Simulation summary

HSE06 run on Ag2 Mn1 O6 Se1 (space group R3), magnetic moments in a 120° spiral finished: calculated Eg = 1.81 eV
HSE06 run on Ag3 Ca1 F6 (space group Cmmm) finished: calculated Eg = 1.53 eV
r²SCAN run on (11-20) C1 Mo1 Nb1 Ru1 surface (space group P-6m2), thickness t = 4.5 Å finished: calculated Eg = 0.00 eV
PBEsol run on Ag1 Au3 Hg10 Mg2 (space group Cm) finished: calculated Eg = 0.00 eV
WC run on cubic SrVO3 (space group Pm-3m) finished: calculated Eg = 0.00 eV
HSEsol run on Bi1 Gd1 Pd1 (space group F-43m) finished: calculated Eg = 0.35 eV [experimental value: band gap = 0.07 eV (polycrystal, thermal activation of resistivity above room temperature)]
r2SCAN+U run on Co1 Ni4 O8 (space group R-3m) finished: calculated Eg = 0.63 eV
HSE06+D3 run on Ge(SeO3)2 (space group P21/c) finished: calculated Eg = 5.99 eV [experimental value: band gap = 5.27 eV (powder, optical diffuse reflectance)]
an optimally tuned hybrid with spin-orbit coupling run on As1 K3 S11 Ta2 (space group Cc), at the r2SCAN geometry finished: calculated Eg = 3.32 eV [experimental value: optical gap = 2.21 eV (powder, electronic absorption spectroscopy)]
PBEsol+DMFT run on ordered Hf0.5Ti0.5O3 (space group Pm) finished: calculated Eg = 3.43 eV
r2SCAN+rVV10 run on Br6 Pb1 Pu1 Tl1 (space group P-31c) finished: calculated Eg = 1.13 eV
HSE06 run on As1 Ca2 Cl3 Sr1 (space group P4/mmm) finished: calculated Eg = 2.35 eV